DFT results

PBEsol, quasi-harmonic to first order, at constant pressure gives DyPaN2 (R-3m) an isobaric heat capacity C_p at 300 K (PBEsol) of 88.0 J/(mol K). self-consistent phonons (a learned potential corrected by r²SCAN, on DFT's structure as the potential relaxed it when warm) gives As4CuInSi2 (I-4) (temperature: 300) a vibrational free energy at 300 K from SCPH with an r2SCAN-corrected potential of -10.9 meV atom⁻¹, a SCPH phonon entropy S_ph(300 K) from an ML potential with an r²SCAN correction of 248.0 J/(mol K), a minimum T with no imaginary phonon modes (SCPH + r²SCAN-corrected MLIP) of 0.0 K and an anharmonicity measure σ^A at 300 K without zero-point motion (SCPH, r2SCAN-corrected potential) of 0.19. PET-OMAD-S (machine-learned potential) gives B1 scandium antimonide (ScSb) (at 1.5 GPa) an average linear thermal expansion coefficient at 300 K of 10.70 ppm/K, a Grüneisen parameter at 300 K of 1.504, an isobaric heat capacity at 300 K of 47.98 J/(mol K) and an absolute entropy at 298.15 K of 70.00 J/(mol K). PBEsol, harmonic predicts that thorium nitride iodide (ThNI) (P4/nmm) (element: N) has a ratio of upper to lower edge frequency of the lowest phonon band gap (PBEsol, 1 if no gap) of 1.81, an E_ZPE from PBEsol phonons of 41.5 meV atom⁻¹, a harmonic lattice entropy at 298 K from PBEsol phonons of 102.9 J/(mol K), a constant-volume heat capacity at 298 K (PBEsol, harmonic approximation) of 65.1 J/(mol K), an average N vibrational frequency (PBEsol) of 472 cm-1 and a PBEsol rms displacement of N along one axis at 298 K of 0.090 Å. GGA-PBEsol gives CdMgS2 (P3m1) an absolute entropy at 298.15 K of 125.40 J/(mol K). PET-OMAD-S (machine-learned potential) gives sulvanite copper niobium sulfide (Cu3NbS4) (P-43m) a softest optical mode frequency at q = 0 (negative if unstable) of 87.32 cm-1, an average linear thermal expansion coefficient at 300 K of 11.73 ppm/K, a Grüneisen parameter at 300 K of 0.805, an isobaric heat capacity at 300 K of 181.60 J/(mol K) and an absolute entropy at 298.15 K of 241.60 J/(mol K). a learned potential, harmonic, at constant volume, on a structure that the potential relaxed and DFT didn't gives BaClGaS4Sr2 (I4/mcm) a harmonic heat capacity at 298 K by a learned potential of 208.8 J/(mol K). a learned potential, harmonic, at constant volume, on a structure that the potential relaxed and DFT didn't gives NaAlSiO4 (I-4) a harmonic heat capacity at 298 K by a learned potential of 114.8 J/(mol K). Experimentally, NaAlSiO4 (nepheline, P63) has a heat capacity of 28.38 cal/(mol K) (298 K). PET-OMAD-S (machine-learned potential) gives BeLiP (P4/nmm) an absolute entropy at 298.15 K of 52.86 J/(mol K). GGA-PBEsol predicts that Al (Fm-3m) (at 6 GPa) has an average linear thermal expansion coefficient at 300 K of 13.74 ppm/K, a Grüneisen parameter at 300 K of 1.837, an isobaric heat capacity at 300 K of 22.92 J/(mol K) and an absolute entropy at 298.15 K of 23.95 J/(mol K). Measurements on Al (Fm-3m) at ambient pressure find a Grüneisen parameter of 2.1 (from cV/beta extrapolated to 0 K). Measurements on Al (fcc, Fm-3m) at ambient pressure find a linear thermal expansion coefficient of 25 10⁻⁶/K (293 K), a heat capacity of 24.4 J/(mol K) (298 K) and a standard entropy of 28.3 J/(mol K) (298 K). PBEsol, quasi-harmonic to first order, at constant pressure predicts that MoCrC2 (P-6m2) has an isobaric heat capacity C_p at 300 K (PBEsol) of 68.8 J/(mol K). PET-OMAD-S (machine-learned potential) gives AuSb2 (Pa-3) a softest optical mode frequency at q = 0 (negative if unstable) of 45.46 cm-1, an average linear thermal expansion coefficient at 300 K of 10.35 ppm/K, a Grüneisen parameter at 300 K of 1.553, an isobaric heat capacity at 300 K of 74.01 J/(mol K) and an absolute entropy at 298.15 K of 134.19 J/(mol K). Measurements on AuSb2 (Pa-3) find a heat capacity of 18.5 cal/(mol K) (298 K) and a standard entropy of 119.3 J/(mol K) (298 K). GGA-PBEsol predicts that Mo3Ta (Cmmm) has a softest optical mode frequency at q = 0 (negative if unstable) of 97.23 cm-1, an average linear thermal expansion coefficient at 300 K of 5.046 ppm/K, a Grüneisen parameter at 300 K of 1.611, an isobaric heat capacity at 300 K of 95.24 J/(mol K) and an absolute entropy at 298.15 K of 119.72 J/(mol K). PET-OMAD-S (machine-learned potential) gives B3 beryllium selenide (BeSe) (at 8 GPa) an average linear thermal expansion coefficient at 300 K of 4.744 ppm/K, a Grüneisen parameter at 300 K of 0.760, an isobaric heat capacity at 300 K of 37.60 J/(mol K) and an absolute entropy at 298.15 K of 41.10 J/(mol K). a learned potential, harmonic, on a structure that the potential relaxed and DFT didn't gives LiRuSnZr (F-43m) an upper edge divided by lower edge of the lowest-frequency gap in the phonon spectrum computed with a machine-learning force field (1 without a gap) of 1.96, a zero-point energy from a machine-learned potential of 38.2 meV atom⁻¹ and a vibrational entropy at 298 K from a machine-learning potential of 120.4 J/(mol K). r²SCAN, harmonic, at constant volume gives RhRuSb2 (P21/m) (element: Sb) a C_v (r2SCAN, harmonic, T = 298 K) of 94.8 J/(mol K). GGA-PBEsol predicts that GaIn3N4 (P-4m2) has a softest optical mode frequency at q = 0 (negative if unstable) of 91.11 cm-1, an average linear thermal expansion coefficient at 300 K of 4.037 ppm/K, a Grüneisen parameter at 300 K of 0.792, an isobaric heat capacity at 300 K of 154.48 J/(mol K) and an absolute entropy at 298.15 K of 171.36 J/(mol K). PET-OMAD, harmonic (on a structure that the potential relaxed and DFT didn't) predicts that Al2BaTe4 (C222) (element: Ba) has an upper edge divided by lower edge of the lowest-frequency gap in the phonon spectrum computed with a machine-learning force field (1 without a gap) of 1.14, a zero-point energy from a machine-learned potential of 25.4 meV atom⁻¹, a vibrational entropy at 298 K from a machine-learning potential of 303.1 J/(mol K), a harmonic heat capacity at 298 K by a learned potential of 165.2 J/(mol K), a barium phonon band centre from a machine-learned interatomic potential of 64 cm-1 and a single-axis rms vibrational amplitude of barium at 298 K with a machine learning interatomic potential of 0.148 Å. PET-OMAD-S (machine-learned potential) predicts that wurtzite aluminium phosphide (AlP) (P63mc) has an absolute entropy at 298.15 K of 43.88 J/(mol K). As measured, AlP (zinc blende, F-43m) has a standard entropy of 47 J/(mol K) (298 K). PBEsol, harmonic gives IrSbTe (P213) a ratio of upper to lower edge frequency of the lowest phonon band gap (PBEsol, 1 if no gap) of 1, an E_ZPE from PBEsol phonons of 28.5 meV atom⁻¹, a harmonic lattice entropy at 298 K from PBEsol phonons of 103.5 J/(mol K) and a constant-volume heat capacity at 298 K (PBEsol, harmonic approximation) of 71.1 J/(mol K). DFT-LDA predicts that rock salt rubidium iodide (RbI) has an average linear thermal expansion coefficient at 300 K of 32.52 ppm/K, a Grüneisen parameter at 300 K of 1.569, an isobaric heat capacity at 300 K of 51.72 J/(mol K) and an absolute entropy at 298.15 K of 113.04 J/(mol K). In experiments on RbI (Fm-3m), the linear thermal expansion coefficient is 39 10⁻⁶/K (rocksalt, 293 K), the Grüneisen parameter is 1.5 (expansion), the heat capacity is 52.6 J/(mol K) (298.15 K) and the standard entropy is 118 J/(mol K) (cubic, 298 K). self-consistent phonons (a learned potential corrected by r²SCAN, on DFT's structure as the potential relaxed it when warm) predicts that Cd2Rb (Imma) (temperature: 100) has a SCPH phonon entropy S_ph(100 K) from an ML potential with an r²SCAN correction of 88.2 J/(mol K) and a minimum T with no imaginary phonon modes (SCPH + r²SCAN-corrected MLIP) of 0.0 K. r²SCAN+rVV10, harmonic, at constant volume gives arsenolite (tetraarsenic hexoxide) (As4O6) (Fd-3m) a C_v (r2SCAN, harmonic, T = 298 K) of 189 J/(mol K). In experiments on As4O6 (Fd-3m), the heat capacity is 95.6 J/(mol K) for As2O3 (cubic (arsenolite), 298 K). PET-OMAD-S (machine-learned potential) predicts that cubic lithium iodide (LiI) has an average linear thermal expansion coefficient at 300 K of 36.38 ppm/K, a Grüneisen parameter at 300 K of 1.540, an isobaric heat capacity at 300 K of 50.18 J/(mol K) and an absolute entropy at 298.15 K of 83.52 J/(mol K). In the lab, it shows a linear thermal expansion coefficient of 59.4 10⁻⁶/K (300 K), a Grüneisen parameter of 2.19 (NaCl structure, from thermal data), a heat capacity of 51 J/(mol K) (298 K) and a standard entropy of 85.7 J/(mol K) (298 K). GGA-PBEsol gives α-tantalum hemicarbide (Ta2C) (P-3m1) (at 9 GPa) an absolute entropy at 298.15 K of 69.66 J/(mol K). In experiments on Ta2C (P-3m1) at ambient pressure, the standard entropy is 20.7 cal/(mol K) (298 K). PBEsol, harmonic gives C2NbTa (I41/amd) a ratio of upper to lower edge frequency of the lowest phonon band gap (PBEsol, 1 if no gap) of 2.44, an E_ZPE from PBEsol phonons of 71.7 meV atom⁻¹ and a harmonic lattice entropy at 298 K from PBEsol phonons of 75.6 J/(mol K). PET-MAD, harmonic (on a structure that the potential relaxed and DFT didn't) gives Ba3Bi2HRb (Imm2) (element: Ba) an upper edge divided by lower edge of the lowest-frequency gap in the phonon spectrum computed with a machine-learning force field (1 without a gap) of 4.04, a zero-point energy from a machine-learned potential of 30.1 meV atom⁻¹, a vibrational entropy at 298 K from a machine-learning potential of 331.8 J/(mol K), a harmonic heat capacity at 298 K by a learned potential of 158.2 J/(mol K), a barium phonon band centre from a machine-learned interatomic potential of 67 cm-1 and a single-axis rms vibrational amplitude of barium at 298 K with a machine learning interatomic potential of 0.133 Å. GGA-PBEsol gives lithium arsenide (Li3As) (P63/mmc) an absolute entropy at 298.15 K of 95.52 J/(mol K). a learned potential, harmonic, at constant volume, on a structure that the potential relaxed and DFT didn't predicts that Ga2BAs2O8(AsO4) (I-4) has a harmonic heat capacity at 298 K by a learned potential of 292 J/(mol K). r²SCAN+U, harmonic predicts that layered LCO (LiCoO2) (R-3m) (element: Li) has a high-to-low edge ratio of the lowest vibrational band gap in r2SCAN with a Hubbard U correction (1 if no gap exists) of 1, a vibrational zero-point energy at the r2SCAN+U level of 80.8 meV atom⁻¹, a r2SCAN+U vibrational entropy S_vib at 298 K of 50.0 J/(mol K), a phonon band centre of Li (r2SCAN with a Hubbard U correction) of 357 cm-1, a r2SCAN+U mean force constant of Li of 54 N/m and a 1D u_rms(Li) at 0 K (r2SCAN+U) of 0.0846 Å. In experiments on it, the standard entropy is 52.44 J/(mol K) (298.15 K, adiabatic calorimetry). DFT-LDA predicts that indium(III) phosphide (InP) (at 6 GPa) has an average linear thermal expansion coefficient at 300 K of 0.942 ppm/K, a Grüneisen parameter at 300 K of 0.173, an isobaric heat capacity at 300 K of 44.20 J/(mol K) and an absolute entropy at 298.15 K of 62.50 J/(mol K). Experiment gives InP (F-43m) at ambient pressure a linear thermal expansion coefficient of 4.6 10⁻⁶/K (300 K), a Grüneisen parameter of 0.6 (high-temperature value, thermal expansion) and a standard entropy of 59.8 J/(mol K) (298.15 K, evaluated compilation). Experiment gives InP (cubic, F-43m) at ambient pressure a heat capacity of 45.44 J/(mol K). PET-MAD, harmonic (on a structure that the potential relaxed and DFT didn't) gives H5MgRb3 (Immm) an upper edge divided by lower edge of the lowest-frequency gap in the phonon spectrum computed with a machine-learning force field (1 without a gap) of 1.51, a zero-point energy from a machine-learned potential of 88.4 meV atom⁻¹, a vibrational entropy at 298 K from a machine-learning potential of 199.8 J/(mol K) and a harmonic heat capacity at 298 K by a learned potential of 144.0 J/(mol K).